At the r²SCAN+D3(BJ) level, SnHfSSe3 (Cm) shows a lattice parameter a of 6.489 Å, a length of lattice vector b of 3.748 Å, a lattice constant c of 12.29 Å, a ρ of 6.294 g/cm3, an average nearest-neighbour interatomic distance of 2.647 Å and a Hf–neighbour distance averaged over the 6 closest atoms of 2.667 Å.

Experimentally, FeCO3 (R-3c) has a = 4.686, c = 15.383 Å (diffraction). At the optB86b-vdW level, siderite (FeCO3) shows a lattice parameter a of 4.688 Å and a lattice constant c of 15.124 Å.

According to DFT-r2SCAN, CuAuYMg (F-43m, No. 216) has a lattice parameter a of 6.770 Å, a ρ of 8.001 g/cm3, an average nearest-neighbour interatomic distance of 2.931 Å and a minimum interatomic distance of 2.931 Å.

At the DFT-r2SCAN level, Cu substituting for Ag in Mg2NiAg (Fm-3m) (1 in 8) shows a lattice parameter a of 6.308 Å, a mean dopant–neighbour distance over the 8 closest atoms of 2.675 Å and a relative variation of the volume per atom of -1.126 %.

In the lab, VYO4 (I41/amd) shows a = 7.12, c = 6.29 Å (zircon) and a density of 4.21 g/cm³ (wakefieldite, synthetic). At the DFT-r2SCAN level, zircon-type VYO4 shows a lattice parameter a of 7.128 Å, a lattice constant c of 6.285 Å, a ρ of 4.240 g/cm3 and an average nearest-neighbour interatomic distance of 1.806 Å.

At the DFT-r2SCAN level, VHfSb (I4/mmm, No. 139) ((110) plane strained biaxially by +1%) shows a lattice parameter a of 4.057 Å, a lattice constant c of 14.20 Å, a ρ of 9.981 g/cm3, an average nearest-neighbour interatomic distance of 2.809 Å, a shortest Sb–X distance (X in the first shell) of 2.778 Å and a longest Sb–neighbour distance in the first coordination sphere of 2.954 Å.

At the DFT-r2SCAN level, InY2N (P63/mmc, No. 194) shows a lattice parameter a of 3.534 Å, a lattice constant c of 15.70 Å, a ρ of 5.995 g/cm3 and an average nearest-neighbour interatomic distance of 2.652 Å.

According to r²SCAN+D3, cubic RbBH4 (F-43m, No. 216) has a lattice parameter a of 6.865 Å.